compound & space group & experiment & method & result \\
\hline
La2NiRh4As3 & P-4m2 & - & r²SCAN & shear modulus 50.9 GPa; Young's modulus 137 GPa; Poisson ratio 0.34; density 8.93 g/cm³; hydrostatic bulk modulus 145 GPa; universal anisotropy index 0.31 \\
La4Pd5Cu2 & P2/m & - & r²SCAN & shear modulus 24.3 GPa; Young's modulus 66.3 GPa; Poisson ratio 0.37; density 8.27 g/cm³; hydrostatic bulk modulus 82.1 GPa; universal anisotropy index 0.25 \\
orthorhombic La$_2$RuIrGe$_4$ & Amm2, No. 38 & - & r²SCAN & shear modulus 36.0 GPa; Young's modulus 97.3 GPa; Poisson ratio 0.35; density 8.58 g/cm³; hydrostatic bulk modulus 108 GPa; universal anisotropy index 0.85 \\
orthorhombic lanthanum chromium triantimonide & Pbcm, No. 57 & bulk modulus 79.8 GPa (orthorhombic Pbcm, 300 K, synchrotron powder XRD in diamond anvil cell) & r²SCAN+rVV10 & shear modulus 35.5 GPa; Young's modulus 90.4 GPa; Poisson ratio 0.27; density 7.13 g/cm³; hydrostatic bulk modulus 66.7 GPa; universal anisotropy index 0.23 \\
LaCr2P2 & I4/mmm & - & r²SCAN & shear modulus 48.7 GPa; Young's modulus 122 GPa; Poisson ratio 0.26; density 5.60 g/cm³; hydrostatic bulk modulus 83.8 GPa; universal anisotropy index 0.34 \\
tetragonal V$_5$CrGe$_2$ & P$\bar{4}$m2, No. 115 & - & r²SCAN & shear modulus 95.8 GPa; Young's modulus 243 GPa; Poisson ratio 0.27; density 7.16 g/cm³; hydrostatic bulk modulus 174 GPa; universal anisotropy index 0.14 \\
rhombohedral V$_2$WMo$_2$ & R$\bar{3}$m, No. 166 & - & r²SCAN & shear modulus 94.5 GPa; Young's modulus 252 GPa; Poisson ratio 0.33; density 10.8 g/cm³; hydrostatic bulk modulus 252 GPa; universal anisotropy index 0.53 \\
NiTi6N7 & I4/mmm & - & r²SCAN & shear modulus 185 GPa; Young's modulus 457 GPa \\